Simulation summary

Q: What does DFT (PBEsol) give for CaMgSeS [Amm2] (-3.6% uniaxial strain along [010])?
A: The lowest q = 0 optical phonon frequency ν<sub>opt</sub> (minus sign if imaginary) is -92.94 1/cm.

Q: What does DFT (r2SCAN) give for La<sub>3</sub>Rh<sub>4</sub>Sn<sub>2</sub> [C2/m]?
A: The small-sphere absorption in water over the 400–700 nm range is 15 μm²/μm³ and the small-sphere absorption in water over the 700–1350 nm range is 5.8 μm²/μm³.

Q: What does DFT (r2SCAN) give for Mg<sub>8</sub>RuAg<sub>2</sub> [C2/m]?
A: The real part ε<sub>1</sub> of the complex permittivity for 633 nm light is -12 and the imaginary dielectric function ε<sub>2</sub>(633 nm) is 20.

Q: What does PET-OMat-S (machine-learned potential) give for Li<sub>2</sub>PtAl [F-43m]?
A: The average volume per atom is 14 A^3/atom.
In experiments on it, the volume is 13.47 Å³/atom (diffraction).

Task: estimate the r2SCAN+U+rVV10 result for K<sub>3</sub>MoCl<sub>6</sub> [P2<sub>1</sub>/c].
Answer: compression modulus 22 GPa

Task: estimate the hybrid DFT (HSE06) result for Sr<sub>3</sub>PdBi<sub>3</sub> [C2/m].
Answer: calculated electronic band gap E<sub>g</sub> with SOC included 0.00 eV

Task: estimate the DFT (r2SCAN) result for TiWCo<sub>6</sub> [Cmmm].
Answer: Ti 3d contribution to N(E<sub>F</sub>) in states per eV per Ti atom 0.13, W 5d contribution to N(E<sub>F</sub>) in states per eV per W atom 0.11 and Co 3d contribution to N(E<sub>F</sub>) in states per eV per Co atom 0.60

Q: What does DFT (r2SCAN) give for CsBa2Nb3O10 [P4/mmm]?
A: The wavenumber ν̃ of the most intense IR line is 184 1/cm, the intensity of the strongest IR band is 5797 km/mol, the total infrared intensity is 24250 km/mol and the maximum polar LO phonon wavenumber is 947 1/cm.